Calculated properties

At the hybrid DFT (HSE06) level, Y4AgBiS8 [No. 160] shows an electronic contribution to the dielectric constant of 5.67, a refractive index of 2.38, an optical anisotropy Δn of 0.062, an optical reflectivity at photon energies below Eg of 0.167 and an electronic polarisability of 52.9 Å³ per formula unit.
According to r²SCAN and r²SCAN+rVV10, AgBSe2 [P-1] has an electronic contribution to the dielectric constant of 5.83, an ionic permittivity of 1.97, a refractive index of 2.41, an optical anisotropy Δn of 0.472, an optical reflectivity at photon energies below Eg of 0.172 and an electronic polarisability of 14.2 Å³ per formula unit.
At the hybrid DFT (HSE06) level, LaRh(BO3)2 [R-3] shows an electronic contribution to the dielectric constant of 3.91, a refractive index of 1.98, an optical anisotropy Δn of 0.145, an optical reflectivity at photon energies below Eg of 0.108 and an electronic polarisability of 13.3 Å³ per formula unit.
At the hybrid DFT (HSE06) level, huntite-type lanthanum scandium borate shows an electronic contribution to the dielectric constant of 3.29, a refractive index of 1.81, an optical anisotropy Δn of 0.083, an optical reflectivity at photon energies below Eg of 0.084 and an electronic polarisability of 23.0 Å³ per formula unit. In the lab, LaSc3(BO3)4 (phase not stated) shows a refractive index of 1.828 (single crystal, at 1000 nm, along z).
At the hybrid DFT (HSE06) level, SrCaCuO3 [No. 12] shows an electronic contribution to the dielectric constant of 4.19, a refractive index of 2.05, an optical anisotropy Δn of 0.314, an optical reflectivity at photon energies below Eg of 0.118 and an electronic polarisability of 9.90 Å³ per formula unit.
According to r²SCAN and HSE06, CsK2Yb(PO4)2 [No. 164] has an electronic contribution to the dielectric constant of 2.64, an ionic permittivity of 5.76, a refractive index of 1.63, an optical anisotropy Δn of 0.020, an optical reflectivity at photon energies below Eg of 0.057 and an electronic polarisability of 18.4 Å³ per formula unit.
At the hybrid DFT (HSE06) level, Cs2TeI6 [Fm-3m] shows an electronic contribution to the dielectric constant of 5.09, a refractive index of 2.26, an optical anisotropy Δn of 0.000, an optical reflectivity at photon energies below Eg of 0.149 and an electronic polarisability of 54.9 Å³ per formula unit.
According to r²SCAN+U and HSE06, La2CoTiO6 [No. 14] has an electronic contribution to the dielectric constant of 4.88, an ionic permittivity of 25.3, a refractive index of 2.21, an optical anisotropy Δn of 0.022, an optical reflectivity at photon energies below Eg of 0.142 and an electronic polarisability of 16.7 Å³ per formula unit.
According to DFT (r2SCAN), NaIn3S5 [No. 55] has an electronic contribution to the dielectric constant of 6.62, a wavenumber of the softest optical phonon of 31 cm-1, a highest Γ-point phonon frequency including LO–TO splitting of 328 cm-1, a maximum refractive index n over all polarization directions of 2.61 and a mean Born dynamical charge on In of 3.52 e.
At the r²SCAN+U and HSE06 level, TiV2MoO6 [R3] shows an electronic contribution to the dielectric constant of 7.72, an ionic permittivity of 13.2, a refractive index of 2.78, an optical anisotropy Δn of 0.044, an optical reflectivity at photon energies below Eg of 0.221 and an electronic polarisability of 17.7 Å³ per formula unit.
At the r²SCAN and r²SCAN+rVV10 level, CHKN2 (potassium hydrogen cyanamide) [No. 19] shows an electronic contribution to the dielectric constant of 2.54, an ionic permittivity of 3.48, a refractive index of 1.59, an optical anisotropy Δn of 0.016, an optical reflectivity at photon energies below Eg of 0.052 and an electronic polarisability of 5.62 Å³ per formula unit.
According to DFT (r2SCAN), AgRhSnS4 [Imma] has an electronic contribution to the dielectric constant of 9.88, an ionic permittivity of 3.20, a refractive index of 3.14, an optical anisotropy Δn of 0.105, an optical reflectivity at photon energies below Eg of 0.268 and an electronic polarisability of 25.4 Å³ per formula unit.
According to r²SCAN+U and HSE06, Ba2Co(SeO3)2Cl2 [Pnnm] has an electronic contribution to the dielectric constant of 3.28, an ionic permittivity of 6.19, a refractive index of 1.81, an optical anisotropy Δn of 0.078, an optical reflectivity at photon energies below Eg of 0.083 and an electronic polarisability of 23.9 Å³ per formula unit.
According to hybrid DFT (HSE06), LuCuB5O10 [No. 72] has an electronic contribution to the dielectric constant of 2.99, a refractive index of 1.73, an optical anisotropy Δn of 0.132, an optical reflectivity at photon energies below Eg of 0.071 and an electronic polarisability of 15.7 Å³ per formula unit.
At the hybrid DFT (HSE06) level, CaLaFeMoO6 [Pc] shows an electronic contribution to the dielectric constant of 6.64, a refractive index of 2.58, an optical anisotropy Δn of 0.163, an optical reflectivity at photon energies below Eg of 0.194 and an electronic polarisability of 19.0 Å³ per formula unit.
According to hybrid DFT (HSE06), beta′-lithium nickel phosphate has an electronic contribution to the dielectric constant of 3.06, a refractive index of 1.75, an optical anisotropy Δn of 0.027, an optical reflectivity at photon energies below Eg of 0.074 and an electronic polarisability of 6.50 Å³ per formula unit. Experiment gives LiNiPO4 (Pnma) a refractive index of 1.698 (single crystal, at 632.8 nm, least principal value, Brewster angle).
At the DFT (r2SCAN) level, InGa7O12 [No. 2] shows an electronic contribution to the dielectric constant of 3.81, an ionic permittivity of 7.03, a refractive index of 1.95, an optical anisotropy Δn of 0.040, an optical reflectivity at photon energies below Eg of 0.104 and an electronic polarisability of 25.2 Å³ per formula unit.
According to DFT (r2SCAN), Ba2Al2O5 [No. 74] (remark: has imaginary modes) has an electronic contribution to the dielectric constant of 3.71, a refractive index of 1.93, an optical anisotropy Δn of 0.004, an optical reflectivity at photon energies below Eg of 0.100, an electronic polarisability of 13.9 Å³ per formula unit and a maximum polar LO phonon wavenumber of 939 cm-1.
According to B3LYP, LiMgVO4 [No. 63] has an electronic contribution to the dielectric constant of 3.26.
At the hybrid DFT (HSE06) level, ScInS3 [No. 11] shows an electronic contribution to the dielectric constant of 5.56, a refractive index of 2.36, an optical anisotropy Δn of 0.170, an optical reflectivity at photon energies below Eg of 0.164 and an electronic polarisability of 17.7 Å³ per formula unit.
At the hybrid DFT (HSE06) level, RbPdF3 [Pm-3m] shows an electronic contribution to the dielectric constant of 3.18, a refractive index of 1.78, an optical anisotropy Δn of 0.000, an optical reflectivity at photon energies below Eg of 0.079 and an electronic polarisability of 7.99 Å³ per formula unit.
At the DFT (r2SCAN) level, RhAs2 (rhodium diarsenide) [No. 14] shows an electronic contribution to the dielectric constant of 24.7, an ionic permittivity of 7.42, a refractive index of 4.97, an optical anisotropy Δn of 0.382, an optical reflectivity at photon energies below Eg of 0.442 and an electronic polarisability of 11.1 Å³ per formula unit.
At the DFT (PBEsol) level, GdNbO4 [C2/c] shows an electronic contribution to the dielectric constant of 5.15, an ionic permittivity of 16.7, a refractive index of 2.27, an optical anisotropy Δn of 0.132, an optical reflectivity at photon energies below Eg of 0.151 and an electronic polarisability of 10.3 Å³ per formula unit.
At the hybrid DFT (HSE06) level, Ba2NdSbO6 [No. 148] shows an electronic contribution to the dielectric constant of 3.84, a refractive index of 1.96, an optical anisotropy Δn of 0.014, an optical reflectivity at photon energies below Eg of 0.105 and an electronic polarisability of 18.4 Å³ per formula unit.